At the r²SCAN shifted to the HSE06 gap level, UPa3Rb3N8 in R-3m, #166 shows a zero-frequency electronic refractive index of 2.31, a high-frequency relative permittivity of 5.36, a refractive index at 589 nm of 2.43, an optical birefringence (λ → ∞) of 0.415, a birefringence Δn at 589 nm of 0.487 and an Abbe number of 15.
According to r²SCAN+rVV10 shifted to the HSE06 gap, AlBiS3 in Ama2, #40 has a zero-frequency electronic refractive index of 2.62, a high-frequency relative permittivity of 6.89, a refractive index at 589 nm of 2.85, an optical birefringence (λ → ∞) of 0.060, a birefringence Δn at 589 nm of 0.070 and an Abbe number of 9.0.
At the PET-OMat-S (machine-learned potential) level, AuRb2I in P4/mmm, #123 shows a lowest zone-center optical phonon frequency (negative if imaginary) of 29.34 1/cm.
At the r²SCAN level, MnAcIO6 in P312, #149 shows an E_hull of 153 meV atom⁻¹, an E_coh of 4.56 eV atom⁻¹, a crystallographic density D_x of 6.33 g/cm^3 and an E_form (SOC) of -1.760 eV atom⁻¹.
According to r²SCAN, PbBaF4 in P4/mmm, #123 has a direction-averaged hole mass m_h (harmonic mean) of 2.660 m₀.
According to r²SCAN+rVV10, U3AcCs4Se8 in R-3m, #166 has a nearest-neighbour U–Se distance of 2.99 Å, a nearest-neighbour Ac–Se distance of 3.09 Å and a nearest-neighbour Cs–Se distance of 3.55 Å.
At the HSE06, as a correction to r²SCAN+rVV10 level, the (001) facet of double perovskite NbAlCa2O6 (remark: edges about 2.0 eV deeper on a face of like energy) shows a surface HSE06 ionisation potential (IP) of 6.45 eV and a surface electron affinity (EA) from the HSE06 hybrid functional of 1.33 eV.
At the r²SCAN + SOC level, CdHgMg2Se4 in I-42m, #121 shows a r2SCAN E_g w/ SOC of 1.44 eV.
According to r²SCAN, ZnN6 in C2, #5 has a total (electronic + ionic) dielectric constant of 5.0.
According to r²SCAN+rVV10, P-6m2 TaN(10-10) on Fm-3m LaH2(111) has an ideal work of separation of 2.14 J/m2, a shortest distance across the interface of 2.27 Å and a contact potential across the interface of 2.92 eV.
According to r²SCAN+rVV10, In2SrS4 in Cccm, #66 (for T = 600 K) has a 3rd-order/2nd-order force ratio in percent for thermal displacements with classical statistics of 26, a 4ph percentage of the scattering rate of heat-carrying modes of 14 and a coherences' conductivity κ_C as a percentage of total lattice thermal conductivity of 12.
According to r²SCAN, V3CP in Cmcm, #63 (remark: without LO-TO splitting) has a highest optical phonon frequency at Γ of 749 1/cm.
At the r²SCAN level, InVNbC in P6_3mc, #186 shows a cell volume per atom of 14.6 Å³ per atom.
According to r²SCAN+U, Na3MnSiO7B in P2_1/m, #11 has a net spin moment of 0.00 μB/atom.
According to r²SCAN, the (110) facet of AlVMn2 in Fm-3m, #225 (top layer AlVMn2, then AlVMn2) has a vertical relaxation of surface manganese (negative towards the centre of the slab) of 0.01 Å, a vertical relaxation of surface vanadium (negative towards the centre of the slab) of -0.06 Å and a vertical relaxation of surface aluminum (negative towards the centre of the slab) of -0.03 Å.
According to r²SCAN, ZnCuZr in Immm, #71 has a plasma frequency of 4.77 eV, an rms band velocity at the Fermi level of 5.09 ×10⁵ m/s, a ρλ of 11.5 ×10⁻¹⁶ Ω m², a min. plasma freq. of 2.93 eV, a largest intraband plasma frequency of 7.10 eV and a product of bulk resistivity and mean free path (ρ_0λ) along the optimal axis of 5.48 ×10⁻¹⁶ Ω m².
According to r²SCAN, Al7Ag in Fmmm, #69 has a cell volume per atom of 16.2 Å³ per atom.
At the r²SCAN+U level, NiSr4O6 in R-3c, #167 shows an E_hull of 18 meV atom⁻¹ and a crystallographic density D_x of 5.36 g/cm^3.
At the r²SCAN+rVV10 level, LiPbP in R-3m shows a main component V_zz of the EFG tensor at Li of -0.03 ×10²¹ V/m², a η_Q(Li) of 0.00, a modulus of the lithium nuclear quadrupole coupling e²Qq/h of 0.029 MHz, a highest NQR transition frequency for Li of 0.014 MHz, a main component V_zz of the EFG tensor at Pb of -13.8 ×10²¹ V/m² and a η_Q(Pb) of 0.00.
At the G0W0@r²SCAN level, AuGe2 in Pnnm, #58 shows a G0W0 quasiparticle lifetime of electrons 2 eV above the Fermi level of 12.0 fs, a λ_IMFP of electrons at an energy of 2 eV (G0W0) of 8.4 nm, a λ_IMFP of electrons at an energy of 5 eV (G0W0) of 2.0 nm, a τ_h at 2 eV (G₀W₀) of 7.1 fs and an inelastic scattering length of holes at 2 eV in the G0W0 approximation of 5.7 nm.
At the r²SCAN level, ordered Mg0.5Zn0.5S in P3m1, #156 (uniaxial strain ε = +1% along [1-100]) shows a calculated minimum vertical band gap of 2.999 eV.
According to r²SCAN, Co7Nb2 in C2/m, #12 (remark: doubtful) has a cell volume per atom of 12.2 Å³ per atom.
According to r²SCAN, GaNi4Ge in Pmc2_1, #26 has an average Bader charge of Ni of -0.13 e, an average Bader charge of Ga of 0.38 e and an average Bader charge of Ge of 0.15 e.
At the r²SCAN level, ReO3-type WO3 (biaxially strained by +3.6% in the (111) plane) shows a cell volume per atom of 14.1 Å³ per atom. Experiment gives unstrained WO3 (P21/c) a volume of 13.24 Å³/atom (diffraction).
According to r²SCAN+rVV10, SnAg2AsTe4 in P2/m, #10 has an unscreened Drude plasma energy of 3.71 eV, a minimum Drude plasma frequency over polarization directions of 3.46 eV, a ħω of the lowest plasmon of 15.78 eV, a −ε_1/ε_2 at 633 nm of 0.06, a solar absorptance at zero transmittance of 38 % and a visible light transmission (VLT) through a 10 nm film of 12 %.
At the strained cells' levels (r²SCAN, without spin-orbit coupling) level, orthorhombic InS shows a hole deformation potential Ξ_h of 2.4 eV.
According to r²SCAN+rVV10, the (100) facet of sphalerite ZnTe has a surface energy γ of 0.57 J/m2. As measured, ZnTe (F-43m) has a surface energy of 0.56 J/m² ((110) face, fracture energy, fracture experiments).
At the r²SCAN level, Mg4Ag5 in Immm shows a nearest-neighbour Mg–Ag distance of 2.81 Å.
At the r²SCAN level, Cu5Ti in F-43m, #216 (uniaxial strain ε = +0.5% along [110]) shows a cell volume per atom of 12.5 Å³ per atom.
At the r²SCAN+rVV10 level, NbSe3 in P2_1/m, #11 shows an interlayer spacing in the crystal of 9.28 Å and a shortest interlayer contact distance d_min of 3.81 Å.
According to BLYP, hexagonal Mn5Si3 in P6_3/mcm, #193 has a spin moment at the Mn site of 2.74 Bohr magnetons. Experiment gives Mn5Si3 (P63/mcm) an ordered moment of 2.3 μB (for Mn, the largest of the sites' moments).
At the GGA-PBEsol level, Al2Cr7 in P-3m1, #164 shows a C33 of 413.4 GPa, a C44 of 94.55 GPa, a ν_VRH of 0.303, a v_L (polycrystal) of 7.444 km/s, a polycrystalline shear wave velocity of 3.955 km/s and a Debye temperature derived from elastic moduli of 578.3 K.